Simulation summary

| Crystal | Symmetry | System | Functional | Result | experimental value |
|---|---|---|---|---|---|
| BaScAuTe3 | Cmcm | -0.8% biaxial strain in the (001) plane | DFT-HSE06 | lattice parameter a 4.353 Å; length of lattice vector b 14.73 Å; length of lattice vector c 11.26 Å; density ρ 7.011 g cm⁻³; nearest-neighbor distance averaged over all atoms 2.902 Å; shortest Sc–neighbor distance in the first coordination shell 2.979 Å | - |
| YZn2Ga2 | P4/nmm | - | DFT-r2SCAN | lattice parameter a 4.085 Å; length of lattice vector c 10.73 Å; density ρ 6.663 g cm⁻³; nearest-neighbor distance averaged over all atoms 2.590 Å; mean bond length at the Ga site for 4-fold coordination 2.511 Å | - |
| rhombohedral C$_5$N$_4$ | #161 | - | HSE06+D3 | lattice parameter a 8.983 Å; length of lattice vector c 11.58 Å; density ρ 1.429 g cm⁻³; nearest-neighbor distance averaged over all atoms 1.185 Å; shortest N–neighbor distance in the first coordination shell 1.147 Å; longest N bond length in the first coordination shell 1.148 Å | a = 9.062, c = 11.625 Å |
| hexagonal HfTe | #187 | - | DFT-r2SCAN | lattice parameter a 3.751 Å; length of lattice vector c 3.848 Å; density ρ 10.84 g cm⁻³; nearest-neighbor distance averaged over all atoms 2.897 Å; min. internuclear distance 2.897 Å | - |